First-principles data

TiIr2 (space group C2/m)
functional: r2SCAN meta-GGA
volume: 15 Å³/atom

monoclinic Pd$_5$Ga intermetallic (space group C2/m)
functional: r2SCAN meta-GGA
volume: 15 Å³/atom

CdCl2-type cobaltous chloride (space group R-3m)
functional: r²SCAN+D3
remark: D3 may have made this false
volume: 21 Å³/atom
observed: volume 21.09 Å³/atom (diffraction)

tetragonal TiIr intermetallic (space group P4/mmm), -1.6% uniaxial strain along [110]
functional: SevenNet-0 (machine-learned potential)
volume: 15 Å³/atom
observed: unstrained TiIr (P4/mmm): volume 15.21 Å³/atom (diffraction)

FeIr (space group P-6m2)
functional: r2SCAN meta-GGA
volume: 13 Å³/atom

D019 Ti$_3$In, -1% biaxial strain in the (0001) plane
functional: DFT (PBEsol)
volume: 17 Å³/atom

monoclinic strontium indium neptunium oxide Sr$_2$InNpO$_6$ (space group P2$_1$/c)
functional: r²SCAN+U
volume: 15 Å³/atom

hexagonal cobalt tungsten phosphide CoWP$_2$ (space group P6$_3$/mmc)
functional: DFT (PBEsol)
volume: 13 Å³/atom

CdSeO4·H2O (space group P21/c)
functional: r2SCAN meta-GGA
volume: 12 Å³/atom
observed: volume 11.59 Å³/atom (diffraction)

orthorhombic calcium hafnium nitride CaHf$_2$N$_3$ (space group Pnma)
functional: r2SCAN meta-GGA
volume: 12 Å³/atom

tetragonal ordered Zr$_{0.75}$Ti$_{0.25}$CoSi (space group I4mm)
functional: r2SCAN meta-GGA
volume: 15 Å³/atom

VMnSi2 (space group F-43m)
functional: DFT (PBEsol)
volume: 12 Å³/atom